PBEsol+DMFT at 600 K, paramagnetic gives V2NaO5 [Pmmn] a DMFT mass enhancement of 1.86, a DMFT Sommerfeld coefficient Cel/T per formula unit of 10.2 mJ/(mol K²), a largest unscreened (instantaneous) local moment along one axis within DMFT of 1.52 μ_B, a maximum persistent local moment μ_loc (one Cartesian component, paramagnetic DMFT) of 0.36 μ_B and a DMFT band gap in the paramagnetic phase of 0.0 eV. As measured, it has an optical gap of 0.9 eV (single crystal, 300 K, ellipsometry).
r2SCAN+DMFT at 600 K, paramagnetic predicts that perovskite NbCaO3 has a DMFT mass enhancement of 1.35, a DMFT Sommerfeld coefficient Cel/T per formula unit of 7.1 mJ/(mol K²), a largest unscreened (instantaneous) local moment along one axis within DMFT of 1.48 μ_B, a maximum persistent local moment μ_loc (one Cartesian component, paramagnetic DMFT) of 0.30 μ_B and a paramagnetic DMFT band gap of 0.0 eV.